Calculated properties

- monoclinic PtMoS₄ [No. 12]: GFN1-xTB (tight binding) (remark: doubtful: it relaxed to a cell whose proportions differ from the given one's by over 8%) mean atomic volume 17.4 Å³/atom
- PdAu4Ag3 [I4/mmm], +2.4% biaxial strain in the (001) plane: r2SCAN+D3(BJ)+SOC mean atomic volume 16.7 Å³/atom
- triclinic RaSb₂Cl₁₂ [No. 1]: r2SCAN+rVV10 mean atomic volume 28.3 Å³/atom
- InAl3N4 [Amm2]: PET-OMat-S (machine-learned potential) mean atomic volume 11.9 Å³/atom
- rhombohedral Y₃Lu₃Zn₂N₂ [No. 166]: DFT-PBEsol mean atomic volume 20.0 Å³/atom
- Ni2In-type barium fluoride, external pressure of 16 GPa: r2SCAN+D3(BJ) mean atomic volume 14.1 Å³/atom; vs measured: BaF2 (Fm-3m) at ambient pressure: volume 19.86 Å³/atom (diffraction)
- Ni2In-type Rb2S [P63/mmc]: r2SCAN+rVV10 mean atomic volume 31.6 Å³/atom; vs measured: Rb2S (Fm-3m): volume 37.31 Å³/atom (diffraction)
- tetragonal K₂Na₂PoS [No. 129]: DFT-r2SCAN mean atomic volume 31.3 Å³/atom
- trigonal Mn₃Br₇Cl [No. 156]: r2SCAN+U+rVV10 mean atomic volume 26.5 Å³/atom
- A15 Nb3Sn [Pm-3n], +0.8% uniaxial strain along [001]: DFT-HSE06 mean atomic volume 18.4 Å³/atom; vs measured: unstrained Nb3Sn (Pm-3n): volume 18.64 Å³/atom (diffraction)
- triclinic BiInNbTe₅ [No. 1]: r2SCAN+rVV10 mean atomic volume 33.1 Å³/atom
- monoclinic YFe₃Al₉ [No. 12]: DFT-r2SCAN mean atomic volume 15.1 Å³/atom
- trigonal MgP₂O₆ (magnesium metaphosphate) [No. 162]: r2SCAN+D3(BJ)-ATM mean atomic volume 8.6 Å³/atom
- orthorhombic ThFe₂SiC [No. 63]: DFT-r2SCAN mean atomic volume 14.9 Å³/atom
- rhombohedral CoPd₅ [No. 155]: PET-OMat-S (machine-learned potential) mean atomic volume 14.8 Å³/atom
- monoclinic MoTaAs₃ [No. 12]: DFT-r2SCAN mean atomic volume 18.4 Å³/atom